Computed values

When holes in SnTa3S6 [P63/mcm] is calculated with HSE06 with spin–orbit coupling, the highest power factor over relaxation time (300 K) is 1.3 ×10¹⁰ W/(m K² s), the highest power factor over relaxation time (600 K) is 4.8 ×10¹⁰ W/(m K² s) and the highest power factor over relaxation time (900 K) is 10 ×10¹⁰ W/(m K² s).
When V2Ru3Fe3 [R3m] is calculated with OFR2, the density of states within about 0.4 eV of the Fermi level is 0.705 states/eV per atom, the spin polarisation near the Fermi level is -5.73 % and the largest spin moment on one atom is 2.995 μB.
We ran r2SCAN meta-GGA on MgCu4Ge2 [R-3m] and found that its quadrupole coupling size (Ge) is 7.25 MHz and its highest NQR line (Ge) is 1.21 MHz.
We ran HSE06 hybrid DFT on Tl₂Cu₃(SeO₃)₆ [P-1] and found that its sizes of the largest moments within atomic spheres (Cu) is 0.77 μB.
We ran r2SCAN meta-GGA on La₂RhGa₅ [Cmcm] and found that its field gradient Vzz (Rh) is 13.2 ×10²¹ V/m² and its field gradient's asymmetry (Rh) is 0.30.
We ran HSE06 hybrid DFT on spinel magnesium scandium selenide [Fd-3m] and found that its calculated least direct gap is 2.03 eV, its calculated band gap with spin-orbit coupling is 1.88 eV and its calculated least direct gap with spin-orbit coupling is 1.88 eV. Experiment gives it a band gap of 2.3 eV (powder, optical absorption).
When SrMgAg₂Sn₂ [P-3m1] is calculated with r2SCAN meta-GGA, the resistivity times mean free path along worst axis is 21.2 ×10⁻¹⁶ Ω m².
We ran r2SCAN+rVV10 on P42/mnm MgH2(100) on Fm-3m ZrO2(111) and found that its work of separation is 1.26 J/m², its shortest distance across is 1.95 Å and its interface dipole is -0.21 eV.
When a C substitutional on P in BeP₂ (beryllium diphosphide) [C2/c] (site 8f at 0.17 0.06 0.92, in the growth that favours it most) is calculated with r2SCAN with HSE06 band edges, the formation energy with Fermi level at valence band top (charge 0) is 2.24 eV and the formation energy with Fermi level at valence band top (charge -1) is 2.46 eV.
When Zr₂Pd₃Cu₂ [C2/m] is calculated with r2SCAN meta-GGA, the mean interband ε2 from 800 to 2500 nm is 31.
When TlVTeO₆ [Cc] is calculated with r2SCAN+U, the net moment is 0.00 μB per atom.
We ran HISS on SrZn₂F₆ (010) [C2/m] (6.0 Å film) and found that its surface electron affinity is 1.74 eV.
When MgPd₂Si₂ [Fmmm] is calculated with r2SCAN meta-GGA (remark: metallic, and in good metals electrons carry most of the heat), the bulk over shear modulus is 5.67, the longitudinal sound speed is 5.07 km/s, the transverse sound speed is 1.92 km/s, the mean sound speed is 2.17 km/s, the Debye temperature is 255 K and the minimum lattice thermal conductivity is 0.77 W/(m K).
We ran r2SCAN meta-GGA on Y₂Cu₃Ga₄Al (100) [P-4m2] (YCu₂Ga₂ termination above YCuGa₂Al and, on the other side, YCuGa₂Al termination above YCu₂Ga₂) and found that its mean surface energy is 1.48 J/m² and its mean tensile surface stress averaged over directions is 1.6 N/m.
We ran r2SCAN meta-GGA on SrHgRe₂O₈ [C2/m] and found that its r2SCAN gap without the coupling is 2.83 eV.
When WTeO6 [R-3] is calculated with r2SCAN meta-GGA, the mean Bader charge (W) is 3.25 e, the mean Bader charge (Te) is 3.63 e and the mean Bader charge (O) is -1.15 e.
We ran r2SCAN meta-GGA on GaRuO4 [I41md] and found that its largest atomic moment is 1.40 μB, its magnetisation is 0.00 T and its lead of parallel spins over the best other order is -149 meV per magnetic atom.
We ran r2SCAN+rVV10 on Ge₂TiF₈ [C2/m] (remark: doubtful) and found that its lowest optical phonon at the zone centre (negative if imaginary) is -71.67 cm⁻¹.
When Cs2NaMo3F12 [R-3m] is calculated with r2SCAN+U, the Curie temperature is 3.4 K, the mean field temperature is 6.3 K, the Curie Weiss temperature is 6.3 K, the magnon bandwidth is 1.6 meV, the spin wave stiffness is 2.0 meV Å² and the exchange stiffness is 0.02 pJ/m.
We ran r2SCAN meta-GGA on Sc₅TiZn₆ (100) [Cmmm] (Sc₅TiZn₆ termination above Sc₅TiZn₆) and found that its tensile surface stress averaged over directions is 1.1 N/m.
We ran r2SCAN+rVV10 and r2SCAN on TlCl (thallium chloride) [Cmcm] and found that its strongest infrared line is 79 cm-1, its strongest infrared line's intensity is 145 km/mol, its total infrared intensity is 377 km/mol and its highest polar longitudinal frequency is 179 cm-1. As measured, TlCl (Pm-3m) has a zone-centre LO phonon of 158 cm⁻¹ (infrared reflectivity oscillator fit).
When LiNbO₃ (lithium niobate) [C2/c] is calculated with r2SCAN meta-GGA, the electron mass (at 2° from a) is 1.8 m_e, the electron mass (along b) is 12 m_e and the electron mass (at 2° from the normal to the ab plane) is 20 m_e.
We ran r2SCAN meta-GGA on Cs2TiOF4 [Cmcm] and found that its vibrational free energy (50 K) is 42 meV/atom, its vibrational free energy (100 K) is 36 meV/atom, its vibrational free energy (200 K) is 14 meV/atom, its vibrational free energy (298 K) is -18 meV/atom, its vibrational free energy (600 K) is -156 meV/atom and its vibrational free energy (1000 K) is -396 meV/atom.
We ran r2SCAN meta-GGA on Tl₂PtCl₅Br (100) [I4mm] (13.8 Å film) and found that its calculated smallest direct gap is 1.781 eV.
We ran DFT (PBEsol) on an Au substitutional on Cu in MgPdCuO₄ [Imma] (1 in 4) (remark: doubtful: the moment doesn't fit the electron count, so bands are partly filled on this k-mesh) and found that its calculated gap between filled and empty levels is 0.000 eV.
When RbLaSnS₄ [P2₁/m] is calculated with r2SCAN+rVV10, the electron mass (along b) is 0.50 m_e, the electron mass (at 6° from a) is 0.85 m_e and the electron mass (at 6° from the normal to the ab plane) is 5.3 m_e.
We ran r2SCAN+rVV10 on amorphous Al53Hf29Si18 oxide (remark: a learned potential made the glass; this method failed its lab check; its conductivities tend to be low) and found that its Allen-Feldman thermal conductivity at 300 K is 0.907 W/(m K) and its thermal diffusivity at 300 K is 0.387 mm²/s.
We ran r2SCAN shifted to the HSE06 gap on CaRhIO6 [P-31c] and found that its refractive index at 589 nm (across c) is 2.27 and its refractive index at 589 nm (along c) is 1.95.
We ran r2SCAN meta-GGA on V2Pd8Sn [C2/m] and found that its states at Fermi level with spin-orbit coupling is 0.74 per eV per atom.
When MgHgSe₂ [Pmn2₁] is calculated with r2SCAN+rVV10 and r2SCAN (remark: signs depend on the cell's orientation), the piezoelectric strain coefficient (d15) is -12.2 pC/N, the piezoelectric strain coefficient (d24) is 14.6 pC/N, the piezoelectric strain coefficient (d31) is -10.2 pC/N, the piezoelectric strain coefficient (d32) is 4.4 pC/N and the piezoelectric strain coefficient (d33) is 6.7 pC/N.
When LiFeCl6 [P-1] is calculated with optPBE-vdW, the largest spin moment on one atom is 2.104 μB.
When Cu₂Au₄AlSb [R-3m] is calculated with r2SCAN meta-GGA, the states at the Fermi level per eV per atom of its element (Cu 3d) is 0.11, the states at the Fermi level per eV per atom of its element (Au 5d) is 0.089, the states at the Fermi level per eV per atom of its element (Al 3p) is 0.31, the states at the Fermi level per eV per atom of its element (Sb 5s) is 0.037 and the states at the Fermi level per eV per atom of its element (Sb 5p) is 0.56.